Q: What does PBE+D3(BJ) give for a sheet of 4H-SnS2 in P63mc (2 layers)?
A: The cleavage energy is 0.3 J/m^2.

Task: estimate the LDA result for LiZnN in F-43m.
Answer: volume per atom 9 A^3/atom
Experimentally, LiZnN (F-43m) has a volume of 9.67 Å³/atom (diffraction).

Q: What does PBE0 give for BaPb2F6 in P3, no. 143 (spin-unpolarized)?
A: The enthalpy of formation is -2.9 eV atom⁻¹.

Task: estimate the r2SCAN result for Mg3Hg2Ga in Pmma, no. 51.
Answer: volume per atom 20 A^3/atom

Task: estimate the PBE result for Na2HgO2 in I4/mmm, no. 139.
Answer: enthalpy of formation -1.1 eV atom⁻¹

Q: What does SevenNet-0 (machine-learned potential) give for In2AlPAs2 in I-4m2, no. 119 (remark: without LO-TO splitting)?
A: The maximum zone-center phonon frequency (no LO-TO splitting) is 332 cm⁻¹.

Q: What does r2SCAN give for TiVP in Pnma?
A: The mass density is 5.34 g cm⁻³, the energy above the convex hull of competing phases is -149 meV/atom, the E_coh per atom is 5.43 eV atom⁻¹ and the density of states at the Fermi level is 0.43 per eV per atom.

Task: estimate the r2SCAN result for ScZrB4 in P6/mmm, no. 191.
Answer: mass density 4.88 g cm⁻³, energy above the convex hull of competing phases 8 meV/atom, E_coh per atom 6.73 eV atom⁻¹ and density of states at the Fermi level 0.23 per eV per atom